{"formula": "TaHfTe₄", "sg": "P2/m", "xc": "r²SCAN+rVV10", "mean Bader basin volume (Hf) [Å³]": 14.6, "mean Bader basin volume (Ta) [Å³]": 16.1, "mean Bader basin volume (Te) [Å³]": 36.5}
{"formula": "Fe₂Sr₂LiN₃", "sg": "C2/c", "case": "neutral missing nitrogen atom (3-fold site), 32-atom supercell", "xc": "DFT-PBEsol", "density of states within about 0.4 eV of the Fermi level [states/eV per atom]": 0.469, "spin polarisation near the Fermi level [%]": 1.59, "net spin moment of the cell [μB]": 0.143, "largest spin moment on one atom [μB]": 1.644}
{"formula": "Au7In2Ge2", "sg": "C2/m", "xc": "DFT (r2SCAN)", "nearest neighbours (Au–Ge) [Å]": 2.56, "nearest neighbours (Au–In) [Å]": 2.78, "nearest neighbours (Au–Au) [Å]": 2.81}
{"formula": "Ta₃Hf₂Si₄", "sg": "P2₁/c", "xc": "DFT (r2SCAN)", "shortest distance between two atoms [Å]": 2.408}
{"formula": "Mn₃V₂Nb", "sg": "P4/mmm", "xc": "DFT (r2SCAN)", "reflectance (450 nm) [%]": 53, "reflectance (550 nm) [%]": 57, "reflectance (633 nm) [%]": 60, "reflectance (650 nm) [%]": 60}
{"formula": "BaAl2O4", "sg": "P6322", "case": "+0.75% uniaxial strain along [1-100]", "xc": "DFT (r2SCAN)", "volume [Å³ per atom]": 14.9, "experiment": "unstrained BaAl2O4 (P6322): volume 14.88 Å³/atom (diffraction)"}
{"formula": "SnMgGeO₃", "sg": "Cm", "xc": "r²SCANh", "onset of strong absorption (10 per μm) [eV]": 3.218, "reflectance at 589 nm [%]": 15.86, "refractive index at 589 nm": 2.323, "extinction coefficient at 589 nm": 0.000, "refractive index at 193 nm": 1.786, "extinction coefficient at 193 nm": 1.206}
{"formula": "Sc3SbTe2", "sg": "C2/c", "case": "121Sb Mössbauer spectrum", "xc": "r²SCAN+rVV10", "isomer shift against InSb (Sb) [mm/s]": 1.68, "quadrupole coupling (Sb) [mm/s]": 0.78, "field gradient Vzz (Sb) [×10²¹ V/m²]": -1.77, "field gradient's asymmetry (Sb)": 0.24}
{"formula": "GaZn₈Ca₃", "sg": "R3m", "xc": "DFT (r2SCAN)", "permittivity at 633 nm (ε1)": -25, "permittivity at 633 nm (ε2)": 22}
{"formula": "WMnCa₂O₆", "sg": "R3", "case": "300 K", "xc": "r²SCAN+U", "lattice thermal conductivity (a) [W/(m K)]": 4.0, "lattice thermal conductivity (b) [W/(m K)]": 4.0, "lattice thermal conductivity (c) [W/(m K)]": 3.3}
{"formula": "ML α-In₂Se₃ (tetrahedral In down)/VSe₂ interface", "xc": "r²SCAN+rVV10 with HSE06 band edges", "remark": "this method failed a lab check: a barrier's change between two contacts, against spectra", "electron barrier [eV]": 1.15, "hole barrier [eV]": 0.392}
{"formula": "P2₁/c LaTaO₄ (100) deposited on F4̄3m AlAs (110)", "xc": "r²SCAN+rVV10", "work of separation [J/m²]": 1.27, "shortest distance across [Å]": 1.85, "interface dipole [eV]": -1.99}
{"formula": "CaMg3SiN4", "sg": "I41/a", "case": "Si vacancy, in the growth that favours it most", "xc": "r²SCAN with HSE06 band edges", "remark": "further charges may be stable", "formation energy with Fermi level in mid gap [eV]": 6.41}
{"formula": "In2Ga2S3Se", "sg": "Cm", "case": "sheet, 1 layer", "xc": "r²SCAN+D3(BJ)", "cleavage energy [J/m²]": 0.26}
{"formula": "GdCsSiS₄", "sg": "P2₁2₁2₁", "xc": "hybrid DFT (HSE06)", "computed band gap [eV]": 3.89}
{"formula": "Al₃BaGe₃", "sg": "Pm3̄n", "xc": "DFT (r2SCAN)", "field gradient's asymmetry (Ge)": 0.00, "quadrupole coupling size (Ge) [MHz]": 17.7, "highest NQR line (Ge) [MHz]": 2.95}
{"formula": "ZnRhNiFe", "sg": "F4̄3m", "xc": "DFT (r2SCAN)", "wavelength (dip in reflectance) [nm]": 690, "reflectance (dip in reflectance) [%]": 52}
{"formula": "ScRuRhIn", "sg": "Pmmm", "xc": "DFT (r2SCAN)", "energy of formation [eV per atom]": -0.65}
{"formula": "Ti₃Ga₈Sr₃O₂₀", "sg": "P1̄", "xc": "hybrid DFT (HSE06)", "computed least direct gap [eV]": 1.63}
{"formula": "ZrMgN₂", "sg": "R3̄m", "case": "lithium on the magnesium site", "xc": "r²SCAN with HSE06 band edges", "transition level above valence band (0/-1) [eV]": 0.01, "transition level below conduction band (0/-1) [eV]": 2.04}
{"formula": "Ce3Pt3In2Sn", "sg": "Amm2", "xc": "DFT (r2SCAN)", "field gradient Vzz (In) [×10²¹ V/m²]": 4.01, "field gradient's asymmetry (In)": 0.48, "quadrupole coupling size (In) [MHz]": 74.9, "highest NQR line (In) [MHz]": 12.2, "field gradient Vzz (Sn) [×10²¹ V/m²]": 9.44, "field gradient's asymmetry (Sn)": 0.56}
{"formula": "NbFeTe₃", "sg": "P2₁/m", "xc": "r²SCAN+rVV10", "field gradient Vzz (Fe) [×10²¹ V/m²]": -6.81, "field gradient's asymmetry (Fe)": 0.17, "field gradient Vzz (Nb) [×10²¹ V/m²]": 2.50, "field gradient's asymmetry (Nb)": 0.45, "quadrupole coupling size (Nb) [MHz]": 19.3, "highest NQR line (Nb) [MHz]": 3.16}
{"formula": "Pt₃SrSi", "sg": "C2/m", "xc": "DFT (r2SCAN)", "states at the Fermi level [per eV per atom]": 0.38}
{"formula": "VCaO₃", "sg": "Cmcm", "xc": "DFT (LDA)", "largest spin moment on one atom [μB]": 1.090}